Task: estimate the r2SCAN result for LiSrBS$_3$ (space group Pnma).
Answer: average volume per atom 20.3 A^3/atom
When LiSrBS3 (Pnma) is measured, the volume is 20.16 Å³/atom (diffraction).

Task: estimate the r2SCAN result for Sc$_{12}$V$_8$C$_{19}$ (space group P2/m).
Answer: average volume per atom 11.3 A^3/atom